Calculated properties

- Sn₂Au in No. 166: HSE06 (remark: doubtful: it includes the strain energy of another functional's geometry) E_f 0.0 eV/atom [experimental value: Sn2Au (Pbca): formation enthalpy = -42.5 kJ/mol (by solution calorimetry)]
- Sc4BiSb2Se in P2/m: r2SCAN electronic density of states at the Fermi level N(E_F) 0.30 per eV per atom
- BiNbO4 in Pnna: PBE E_f -2.1 eV/atom
- B2 indium(II) telluride: r²SCAN+rVV10 (remark: has imaginary modes; without LO-TO splitting) top zone-centre optical mode 8 cm⁻¹